DFT results

When TiNa₂KCl₆ (P1) is calculated with r²SCAN+U+rVV10, the magnetisation is 0.045 T.
We ran r²SCAN on La2TaN3 (C2/c) and found that its field gradient Vzz (Ta) is -21.6 ×10²¹ V/m², its field gradient's asymmetry (Ta) is 0.57, its quadrupole coupling size (Ta) is 1653 MHz and its highest NQR line (Ta) is 342 MHz.
We ran r²SCAN+U on NiSr₂F₆ (P4₂/mnm) and found that its energy above hull is 118 meV/atom and its density is 3.96 g/cm³.
We ran r²SCAN+D3(BJ) on thiourea (CH₄N₂S) (Pnma) (at 4.5 GPa) and found that its theoretical band gap is 3.33 eV.
We ran r²SCAN+rVV10 on Sn₂AgTeSe₂ (Cmc2₁) and found that its band centre from the Fermi level (filled shells, Te 5s) is -11.15 eV, its electrons per atom (filled shells, Te 5p) is 4.4, its band centre from the Fermi level (filled shells, Te 5p) is -2.56 eV, its electrons per atom (filled shells, Se 4p) is 4.5 and its band centre from the Fermi level (filled shells, Se 4p) is -2.91 eV.
When amorphous Ga28Ge28Se44 is calculated with r²SCAN+rVV10 (remark: a learned potential made the glass; its conductivities tend to be high), the Cahill-Pohl minimum thermal conductivity at 300 K is 0.45 W/(m K), the Cahill-Pohl minimum thermal conductivity at high temperature is 0.46 W/(m K), the longitudinal speed of sound is 3.37 km/s and the transverse speed of sound is 1.93 km/s.
When MgYScAl (F-43m) is calculated with PET-OMAD-S (machine-learned potential), the volume is 22.2 Å³/atom.
We ran HSE on Cu2BeSnSe4 (I-4) and found that its energy of the cheapest swap of two unlike atoms is 0.50 eV.
We ran r²SCAN on La₂PN (P2/c) and found that its isochoric specific heat at 298 K is 0.282 J/(g K).
When Fr₂RbCmF₆ (Fm3̄m) is calculated with r²SCAN, the sizes of spin moments (with spin-orbit coupling, Cm) is 6.17 μB and the net spin moment (with spin-orbit coupling) is 6.83 μB per formula unit.
When AlGa₂N₃ (I4̄m2) (+1.6% uniaxial strain parallel to [110]) is calculated with LC-ωPBE, the theoretical band gap is 9.20 eV. Measurements on AlGa2N3 (alloy, P63mc) find a band gap of 4.09 eV (film, photoluminescence peak).
When Ag₂BaSe₂ (P3̄m1) is calculated with r²SCAN+rVV10, the field gradient Vzz (Ag) is 0.67 ×10²¹ V/m², the field gradient's asymmetry (Ag) is 0.00, the field gradient Vzz (Ba) is -1.21 ×10²¹ V/m², the field gradient's asymmetry (Ba) is 0.00, the quadrupole coupling size (Ba) is 6.91 MHz and the highest NQR line (Ba) is 3.46 MHz.
We ran r²SCAN on a neutral P vacancy (VP) in AlGa₃P₄ (P4̄3m) (phosphorus-rich environment) and found that its unrelaxed formation energy is 4.42 eV and its change of net moment is 1 μB.
When Ti4NbIn3 (I4/mmm) is calculated with r²SCAN, the bulk modulus is 117 GPa.
When Th₂PON (P3m1) is calculated with r²SCAN, the energy above hull is 0.0 meV/atom, the cohesive energy is 7.15 eV/atom, the density is 9.01 g/cm³ and the formation energy with spin-orbit coupling is -2.573 eV/atom.
When WMgNa₄O₆(1 0 2̄) surface (C2/c) is calculated with r²SCAN+rVV10, the surface energy is 0.95 J/m2.
When Ga₃NiCu₂Zr₃ (P6̄2m) is calculated with r²SCAN, the density is 7.736 g/cm³, the mean distance to the nearest neighbour is 2.556 Å, the lattice constant a is 6.515 Å, the lattice constant c is 3.904 Å and the mean distance from the Cu site to its 9 nearest neighbours is 2.684 Å.
When TiCoPt (P4/nmm) is calculated with r²SCAN, the shear modulus is 57 GPa and the Young's modulus is 155 GPa.
When Ir₂PdF₉ (P321) (calculated at 300 K) is calculated with r²SCAN, the frequency below which heat is carried (50%) is 36 cm-1 and the frequency below which heat is carried (90%) is 79 cm-1.
When HgNa₂Rb₃F₉ (P3̄m1) is calculated with r²SCAN, the plasma frequency is 0.43 eV, the rms Fermi velocity is 0.47 ×10⁵ m/s, the resistivity times mean free path is 140 ×10⁻¹⁶ Ω m², the lowest plasma frequency is 0.32 eV, the highest plasma frequency is 0.48 eV and the resistivity times mean free path along best axis is 118 ×10⁻¹⁶ Ω m².
When GaCu₂NdSr₂O₇ (Ima2) is calculated with r²SCAN, the shear modulus is 62.3 GPa, the Young's modulus is 160 GPa, the Poisson ratio is 0.29, the density is 6.04 g/cm³, the hydrostatic bulk modulus is 125 GPa and the universal anisotropy index is 0.12.
When amorphous Si90Zr10 oxynitride with 76% N is calculated with r²SCAN+rVV10 (remark: a learned potential made the glass), the mean Born charge (N) is -2.46 e, the mean Born charge (O) is -2.09 e, the mean Born charge (Si) is 3.33 e and the mean Born charge (Zr) is 4.44 e.
We ran r²SCAN on SnLaBa (I4/mmm) and found that its density is 5.41 g/cm³, its energy above competing phases is 30 meV/atom, its cohesive energy is 3.80 eV/atom and its states at Fermi level is 0.50 per eV per atom.
When Cs₂Zn(SO₄)₂·6H₂O Tutton's salt is calculated with r²SCAN, the volume is 11.7 Å³/atom.